Calculated properties

Experimentally, YTl (Pm-3m) has a volume of 26.39 Å³/atom (diffraction). DFT (r2SCAN) predicts that YTl (space group Cmcm) has an atomic volume of 28.4 Å³/atom.
SevenNet-0 (machine-learned potential) predicts that ruthenium iridium oxide (RuIrO4) (space group Cmmm) has a bulk modulus K of 247 GPa.
r2SCAN+U gives manganese sulphate (MnSO4) (space group C2221) a net magnetization of 0.00 μB per atom.
hybrid DFT (HSE06) predicts that LiCrTeSe (space group R3m) has a computed band gap Eg of 0.94 eV.